Calculated properties

SiO2, (110) film, about 12 Å thick
functional: DFT-PBE
valence band maximum below the vacuum level: 7.98 eV

Hg1 Mg3 S3 Se1 (11-20) surface [P3m1], thickness t = 10.3 Å
functional: WC
valence band maximum below the vacuum level: 5.74 eV

Ba1 O5 Pb2 (100) surface [C2/c]
functional: r2SCAN+rVV10
valence band maximum below the vacuum level: 6.31 eV

alpha-GeSe [Pnma], sheet, 4 layers
functional: DFT (LDA)
valence band maximum below the vacuum level: 4.80 eV
experiment: GeSe (orthorhombic (GeS-type, Pnma)): surface ionisation energy = 5.47 eV (photoemission)

hafnium diselenide (HfSe2), 2D slab
functional: optB86b-vdW
valence band maximum below the vacuum level: 6.48 eV

Si [C2/m], (001) surface, 17.3 Å film, hydrogen-capped
functional: DFT-r2SCAN
valence band maximum below the vacuum level: 5.01 eV

Sn2GeSe6 [P-31m], sheet, 3 layers
functional: DFT (LDA)
valence band maximum below the vacuum level: 6.00 eV

Pt1 S4 Sn1 [C2/m], 2D slab, 3-layer slab
functional: PBE0@PBE
valence band maximum below the vacuum level: 6.98 eV